DFT results

## tetragonal Al3Mo2Cu (P4/mmm, #123), ε_biax = +1% in the (001) plane
PBEsol+DMFT results
electronic heat capacity coefficient γ: 9.804 mJ/(mol K²)

## rhombohedral vanadium sesquioxide (V2O3), ε_biax = +2% in the (11-20) plane
PBEsol+DMFT results
electronic heat capacity coefficient γ: 51.60 mJ/(mol K²)

## trigonal MoSiC2 (P3m1, #156)
PBEsol+DMFT results
electronic heat capacity coefficient γ: 5.820 mJ/(mol K²)

## rhombohedral LaNiO3 (R-3c, #167)
PBEsol+DMFT results
electronic heat capacity coefficient γ: 9.525 mJ/(mol K²)
measured: Sommerfeld coefficient 11.7 mJ/(mol K²) (on a single crystal)

## tetragonal Mg4CoCu3 (P4/mmm, #123)
PBEsol+DMFT results
electronic heat capacity coefficient γ: 21.384 mJ/(mol K²)

## rhombohedral YNiCuCd (R3m, #160)
PBEsol+DMFT results
electronic heat capacity coefficient γ: 6.212 mJ/(mol K²)

## Ni5Al4Si (P4/mmm)
PBEsol+DMFT results
electronic heat capacity coefficient γ: 8.66 mJ/(mol K²)

## tetragonal TiTa4Fe5 (P4/mmm, #123), ε_biax = -2.4% in the (001) plane
PBEsol+DMFT results
electronic heat capacity coefficient γ: 61.65 mJ/(mol K²)